Q: What does r2SCAN+rVV10 give for BC₈PSi₈ (P3m1, trigonal)?
A: The shear modulus of elasticity is 193 GPa and the Young modulus is 449 GPa.

Q: What does r2SCAN give for GaHf₂Nb (P4/mmm, tetragonal)?
A: The shear modulus of elasticity is 43.3 GPa, the Young modulus is 116 GPa, the Poisson ratio is 0.34, the density is 11.3 g/cm^3, the inverse volume compressibility is 125 GPa and the universal elastic anisotropy index is 2.4.

Task: estimate the r2SCAN result for Ti5Si4 (Pnma).
Answer: shear modulus of elasticity 101 GPa, Young modulus 248 GPa, Poisson ratio 0.22, density 4.30 g/cm^3, inverse volume compressibility 150 GPa and universal elastic anisotropy index 0.08
Measurements on Ti5Si4 (P41212) find a Young's modulus of 241 GPa (polycrystal, nanoindentation at 50 mN). Measurements on Ti5Si4 (tetragonal, P41212) find a density of 4.25 g/cm³.

Task: estimate the r2SCAN+U result for SmCuO2 (R-3m).
Answer: shear modulus of elasticity 31 GPa and Young modulus 86 GPa